{"formula": "cubic TaNaO3", "sg": "Pm-3m, No. 221", "xc": "r2SCAN+rVV10", "calculated energy gap [eV]": 2.81, "measured": "TaNaO3 (orthorhombic perovskite, Pnma): band gap 4.0 eV"}
{"formula": "(0 1 0) TiPbO4 surface", "sg": "P2/c, No. 13", "xc": "r2SCAN", "surface ionization potential (semilocal DFT) [eV]": 7.18, "semilocal electron affinity χ = E_vac − EC [eV]": 5.17}
{"formula": "Th2Na3CsF12", "sg": "P3, No. 143", "xc": "HSE06", "B (HSE06) [GPa]": 25, "modulus of rigidity from HSE06 [GPa]": 12, "Young's modulus calculated with HSE06 [GPa]": 31}
{"formula": "L12 Al3Li", "xc": "PBEsol", "resistivity ρ at 300 K [μΩ cm]": 4.8}
{"formula": "Al2MgLa", "sg": "Cmcm, No. 63", "xc": "r2SCAN", "crystal density [g/cc]": 3.64, "signed distance to the hull of all other phases (positive above) [meV per atom]": 24, "cohesive energy [eV/atom]": 3.59, "D(EF) [per eV per atom]": 0.39}
{"formula": "fluorite-type SrCl2", "sg": "Fm-3m", "case": "+3% biaxial strain in the (001) plane", "xc": "PET-OMat-S (machine-learned potential)", "average volume per atom [Å3/atom]": 30.5, "measured": "unstrained SrCl2 (Fm-3m): volume 28.23 Å³/atom (diffraction)"}
{"formula": "AlCuCoTi", "sg": "P4mm, No. 99", "xc": "PBE", "DOS near EF (about ±0.2 eV) [states/eV per atom]": 0.729, "average Fermi velocity [10⁵ m/s]": 2.803}
{"formula": "hexagonal LiO", "sg": "P6_3/mmc, No. 194", "case": "at 3 GPa", "xc": "PBEsol", "calculated energy gap [eV]": 2.18, "measured": "LiO (P63/mmc) at ambient pressure: optical gap 3.0 eV (powder, 295 K, UV/Vis diffuse reflectance)"}
{"formula": "InScN2", "sg": "P3m1", "xc": "LDA", "effective mass of electrons [m0]": 0.22}
{"formula": "GaIr5Sc2B2", "sg": "P4/mbm, No. 127", "xc": "the RPA on formation and cohesion (on PBEsol's orbitals)", "ACFDT-RPA formation energy [eV/atom]": -0.87}
{"formula": "V13Al3", "sg": "Pm-3m", "xc": "r2SCAN", "ΔHf [eV/atom]": -0.19}
{"formula": "AuCs3O", "sg": "Pm-3m, No. 221", "xc": "r2SCAN", "net magnetization [μ_B/atom]": 0.00}
{"formula": "γ-ZnCl2", "xc": "r2SCAN+D4", "crystal density [g/cc]": 3.14, "signed distance to the hull of all other phases (positive above) [meV per atom]": -748, "measured": "density 3.09 g/cm³ (β, calculated from lattice parameters)"}
{"formula": "EuRbO2", "sg": "R-3m, No. 166", "xc": "r2SCAN", "remark": "the magnetic order is undecided", "net magnetization [μ_B/atom]": 1.50}
{"formula": "Zn4Cu2IrOs", "sg": "Amm2, No. 38", "xc": "r2SCAN", "bulk elastic modulus [GPa]": 179}
{"formula": "CuZr2", "sg": "I4/mcm, No. 140", "xc": "PBE", "calculated energy gap [eV]": 0.00, "measured": "CuZr2 (I4/mmm): band gap 0 eV (a metal, no gap)"}